DFT results

compound & symmetry & case & method & remark & result & experimental value \\
\hline
4H-silicon carbide & P6₃mc & Ru hopping between interstitial positions, 2+ charge state & r2SCAN meta-GGA & - & E_m in the (0 0 1) plane 3.26 eV; upper limit of the migration energy for three-dimensional diffusion 4.07 eV & - \\
HgWO4 & C2/c & (110) surface & r2SCAN meta-GGA & - & surface energy σ 0.45 J m-2 & - \\
La₉Sn₃C₂ & P-3m1 & - & r2SCAN meta-GGA & - & K_0 48 GPa & - \\
lapieite (CuNiSbS₃) & - & Cu antisite on the Ni site, growth conditions most conducive to defect formation & r²SCAN with HSE06 band edges & further charges may be stable & formation energy in the 0 charge state with the Fermi level at the valence band maximum 0.41 eV; formation energy in the -1 charge state with the Fermi level at the valence band maximum 1.41 eV & - \\
Mg₂Ga₂SeS₄ & P-3m1 & Fe atom occupying a Mg lattice site & r²SCAN+rVV10 with HSE06 band edges & - & 0–0 transition energy for electron capture starting from charge state +1 0.74 eV; structural relaxation energy after a defect of charge +1 captures an electron 0.32 eV; ⟨ħω⟩ (e⁻ capture, initial q = +1) 33 meV; lower bound on the Huang–Rhys factor S for electron capture in charge state +1 9.8; classical activation energy for non-radiative electron capture by a centre of charge +1 0.14 eV; photoluminescence peak energy for radiative recombination of a conduction-band electron with the defect in charge state +1 0.42 eV & - \\
C18H11IN2O & P-1 & - & r²SCAN+rVV10 & - & V/N 10.4 A^3/atom & - \\
Er₃Ir₃Ga₈ & Immm & - & r2SCAN meta-GGA & - & a-axis plasma energy 3.3 eV; plasma frequency along the b axis 3.2 eV; plasma frequency ω_p along c 2.2 eV & - \\
lanthanum sesquicarbide(211) slab & I-43d & La-terminated, with La and C beneath and, on the other side, La-terminated, with C, C, La and C beneath & r2SCAN meta-GGA & - & mean surface energy γ 0.90 J m-2; directionally averaged mean tensile surface stress f 0.4 N/m & - \\
MnNi4Pt5 & Pmmm & - & r2SCAN meta-GGA & - & magnetic moment 0.07 μB per atom & - \\
VN(100) [Fm-3m] grown on Cs₂SnCl₆(100) [Fm-3m] & - & - & r²SCAN+rVV10 & this method failed a lab check: work of separation & separation work 0.222 J m-2 & - \\
amorphous Al2O3 & - & C on O's site & HSE06 hybrid DFT & this method failed its lab check; a learned potential made the glass & standard deviation over sites of the +2/+1 transition level above the valence band edge 0.24 eV; standard deviation over sites of the +1/0 transition level above the valence band edge 0.55 eV; standard deviation over sites of the 0/-1 transition level above the valence band edge 0.67 eV; standard deviation over sites of the -1/-2 transition level above the valence band edge 0.65 eV; standard deviation over sites of the +2/0 transition level above the valence band edge 0.28 eV; standard deviation over sites of the +1/-1 transition level above the valence band edge 0.42 eV & - \\
SrV3O7 & Pmmn & - & r²SCAN+U & - & K_0 53 GPa & - \\
telluropalladinite (Pd₉Te₄) & - & - & r2SCAN meta-GGA & - & interband ε_2 at 0.5 eV 85; interband ε_2 at 0.75 eV 63; interband ε_2 at 1 eV 49; interband ε_2 at 1.25 eV 39; interband ε_2 at 1.5 eV 28; interband ε_2 at 2 eV 16 & - \\
Ca₂NiRhGe₂ & P-4m2 & - & r2SCAN meta-GGA & - & average interband dielectric loss factor ε″ over the 800–2500 nm band 23 & - \\
Ba₂AgO₂F & R-3m & - & r2SCAN meta-GGA & - & second-order elastic constant C11 79.9 GPa; second-order elastic constant C12 50.2 GPa; second-order elastic constant C13 39.6 GPa; second-order elastic constant C33 52.3 GPa; second-order elastic constant C44 11.9 GPa; second-order elastic constant C14 0.6 GPa & - \\
Ba₂Fe₂OSe₂F₂ & I4/mmm & - & optB88-vdW & - & magnetic moment 0.88 μB per atom & - \\
Sr₂ScGaS₅ & Cmc2₁ & Si atom occupying a Ga lattice site, growth conditions most conducive to defect formation & r²SCAN with HSE06 band edges & - & formation energy (E_F = E_g/2) 0.09 eV & - \\
C₃H₁₀Mn₂N₂Se₂ & Cmc2₁ & - & r²SCAN+rVV10 & - & formation energy per atom -0.37 eV/atom & - \\
LaAl0.25Sc0.75O3/SrHf0.5Ge0.5O3 on KTaO3(001) & - & - & a dielectric-dependent hybrid + SOC & - & ΔE_v (LaAl₀.₂₅Sc₀.₇₅O₃ relative to SrHf₀.₅Ge₀.₅O₃) 0.422 eV; calculated band gap E_g of LaAl₀.₂₅Sc₀.₇₅O₃ 6.28 eV; calculated band gap E_g of SrHf₀.₅Ge₀.₅O₃ 6.96 eV & - \\
Zr₂Au₆Zn & C2/m & - & r2SCAN meta-GGA & - & reflectance at 450 nm 50 %; reflectance at 550 nm 51 %; reflectance at 633 nm 49 %; reflectance at 650 nm 48 % & - \\
SiTe & P-3m1 & - & r²SCAN+rVV10 & - & shear modulus 24 GPa; Young's modulus 59 GPa & - \\
Zn₂TeS & Cm & S antisite on the Te site, Wyckoff 2a (0.67, 0, 0.53), at the chemical potential limit that most favors the defect & r²SCAN with HSE06 band edges & - & formation energy (E_F = E_g/2) 0.22 eV & - \\
FeNi3 & P4/mmm & - & r2SCAN meta-GGA & - & V/N 10.8 A^3/atom & FeNi3 (Pm-3m): volume = 11.14 Å³/atom (diffraction) \\
Sr₂IrPdAl₄ & Amm2 & - & r2SCAN meta-GGA & - & second-order elastic constant C11 119 GPa; second-order elastic constant C12 56.8 GPa; second-order elastic constant C13 33.5 GPa; second-order elastic constant C22 150 GPa; second-order elastic constant C23 21.7 GPa; second-order elastic constant C33 81.4 GPa & - \\
TiAu9 & C2/m & neutral Au vacancy (site 2 of 5), 30-atom cell & r2SCAN meta-GGA & - & density of states within about 0.4 eV of the Fermi energy 0.438 states/eV per atom & - \\
MgAl₆O₁₀ & Cm & - & r2SCAN meta-GGA & - & second-order elastic constant C46 -45.7 GPa & - \\
β-oxygen (O) & - & 1 GPa & TPSS & - & highest spin magnetic moment among all atomic sites 0.802 Bohr magnetons & - \\
C₂₈H₂₂Cl₄O₄ & P-1 & - & r²SCAN+rVV10 & - & m_h at 14° to [100] 0.47 m0; hole effective mass m_h* at 14° to the [101] axis 5.7 m0; hole effective mass along b* 50 m0 & - \\
Li5FePd6 & Immm & - & r2SCAN meta-GGA & - & K_0 94 GPa & - \\
film of SrO₂(001) [I4/mmm] on TeO₂(100) [P4₁2₁2] & - & - & r²SCAN+rVV10 with HSE06 band edges & - & ΔE_v (SrO₂ relative to TeO₂) 1.09 eV; ΔE_c (SrO₂ relative to TeO₂) 1.67 eV & - \\
Ti2Mn2RhIrSi2 & P-4m2 & - & r2SCAN meta-GGA & - & average volume of titanium atoms by Bader partitioning 8.5 Å3; average volume of manganese atoms by Bader partitioning 11.6 Å3; average volume of rhodium atoms by Bader partitioning 17.1 Å3; average volume of iridium atoms by Bader partitioning 19.6 Å3; average volume of silicon atoms by Bader partitioning 12.0 Å3 & - \\
Sb2Se3 & Fdd2 & (110) surface, ending in SbSe over Se & r²SCAN+rVV10 & - & vertical relaxation of surface antimony (negative towards the centre of the slab) -0.01 Å; vertical relaxation of surface selenium (negative towards the centre of the slab) 0.03 Å & - \\